Computed values

r2SCAN gives NaSn (space group I41/acd) a mean Bader charge (Na) of 0.81 e and a mean Bader charge (Sn) of -0.81 e.
r2SCAN gives SrCu(OH)4·H2O (space group P2/c) a rms displacement at 298 K (O, a) of 0.122 Å, a rms displacement at 298 K (O, b) of 0.117 Å, a rms displacement at 298 K (O, c) of 0.138 Å, a rms displacement at 298 K (H, a) of 0.166 Å, a rms displacement at 298 K (H, b) of 0.180 Å and a rms displacement at 298 K (H, c) of 0.231 Å.
r2SCAN gives RbNpF5 (space group C2/c, no. 15) an electron density of states mass of 38 m_e, an effective density of conduction states at 300 K of 6e+21 per cm³, a distance to the next conduction band of its spin of 0.06 eV, a hole density of states mass of 36 m_e, an effective density of valence states at 300 K of 5.5e+21 per cm³ and a distance to the next valence band of its spin of 0.19 eV.
PBEsol gives a Sb-for-As substitution (Sb_{As}) in CaYNi2As2 (space group P-3m1, no. 164) (5.56% Sb-doped) a density of states within about 0.4 eV of the Fermi level of 0.566 states/eV per atom.
r²SCAN+U+rVV10 gives Mg4NiO4(OH)2 (space group P-3m1, no. 164) a net moment of 0.15 μB per atom.
r2SCAN gives W2MnB2 (space group P4/mbm, no. 127) a unscreened plasma energy of free electrons of 4.22 eV, a least unscreened plasma energy over polarisations of 3.73 eV, a sunlight absorbed by an opaque piece of 41 %, a daylight through a 10 nm film of 21 %, a width of hyperbolic range of 0.00 eV and a mean interband ε2 from 800 to 2500 nm of 43.
PBEsol predicts that a (21-30)-oriented Ir2Sn3 surface (space group P6_3/mmc, no. 194) has a work function of 4.54 eV.
r2SCAN gives Ba7PdAg4 (space group Cm, no. 8) an elastic constant (C46) of 0.1 GPa.
RPBE predicts that YAG (Y3Al5O12) (space group Ia-3d) has an energy of formation of -3.07 eV per atom. As measured, it has a formation enthalpy of -7177 kJ/mol (298 K, calorimetry).
r²SCAN+rVV10 predicts that Nb3TeI7 (space group P6_3mc, no. 186) has a field gradient Vzz (Nb) of -8.84 ×10²¹ V/m², a field gradient's asymmetry (Nb) of 0.00, a quadrupole coupling size (Nb) of 68.4 MHz, a highest NQR line (Nb) of 11.4 MHz, a field gradient Vzz (Te) of -4.55 ×10²¹ V/m² and a field gradient's asymmetry (Te) of 0.00.
PBEsol predicts that MgIn2GeN4 (space group Pmm2) has a volume of 13.3 Å³ per atom.
r2SCAN predicts that monoclinic Gd2O3 (space group C2/m, no. 12) (temperature: 300 K) has a frequency below which heat is carried (50%) of 52 cm-1 and a frequency below which heat is carried (90%) of 183 cm-1.
r2SCAN gives YMnRh2 (space group Fm-3m, no. 225) a nearest neighbours (Mn–Rh) of 2.80 Å and a nearest neighbours (Y–Rh) of 2.80 Å.
r2SCAN gives Sc3PdAl3Sn2 (space group P-62m, no. 189) a states at Fermi level with spin-orbit coupling of 0.45 per eV per atom.
r2SCAN predicts that CsNp(PO4)2 (space group P-3, no. 147) has an electron mass (in the ab plane) of 14 m_e.
r2SCAN gives CsRuTeO6 (space group Imma, no. 74) a net moment of 0.00 μB per atom.
r2SCAN predicts that PdGe2 (space group Fm-3m, no. 225) has an energy of formation of -0.13 eV per atom.
HSE06 with spin–orbit coupling predicts that GaAs0.375P0.625/Cd0.5Mg0.5S on GaAs(110) (remark: this method failed a lab check: barrier for electrons) has an electron barrier from the first layer into the second of -0.287 eV.
HSE06 with r²SCAN's spin-orbit shift gives Sb2Te2Se on WS2 a theoretical lower sheet's gap of 2.04 eV and a theoretical upper sheet's gap of 0.762 eV.
r2SCAN gives HfTa2Si2 (space group P4/mbm, no. 127) a colour CIELAB (L*) of 78, a colour CIELAB (a*) of -1, a colour CIELAB (b*) of 5 and a colour CIELAB (C*) of 5.
r²SCAN+D3 gives Co3O4 (space group Fd-3m) (remark: D3 may have made this false) a theoretical band gap of 1.27 eV.
r2SCAN gives SrAu2Zn9 (space group I4_1/amd, no. 141) an interband ε2 (3 eV) of 13 and an interband ε2 (5 eV) of 3.9.
r²SCAN with spin–orbit coupling predicts that ordered Hg0.5Zn0.5Se (space group I-42d, no. 122) (remark: The undoped crystal's own electrons and holes change the coefficient by 10 μV/K or more up to 10¹⁸ per cm³ at 600 K and up to 10¹⁹ at 900 K, and the second set's often at heavier doping and lower temperature too. Those values, of which some even have their sign reversed, hang on the gap, and on giving electrons and holes the same relaxation time. r2SCAN usually makes a gap too narrow. HSE06 gives these bands a gap of 0.92 eV) has a undoped carriers of each sign (300 K) of 1e+15 per cm³, a undoped carriers of each sign (600 K) of 1.7e+17 per cm³ and a undoped carriers of each sign (900 K) of 1.3e+18 per cm³.
r2SCAN gives BaCu3As2 (space group C2/m, no. 12) a nearest neighbours (Cu–As) of 2.39 Å and a nearest neighbours (Ba–As) of 3.32 Å.